Simulation summary

1. ThBi4Te (P4/nmm): vdW-DF-cx mass per unit volume 10.36 g/cm³, electronic DOS g(EF) 0.39 per eV per atom
2. NaAlSi (P4/nmm): r²SCAN+rVV10 V/N 20 Å3/atom; vs expt.: volume = 21.03 Å³/atom (diffraction)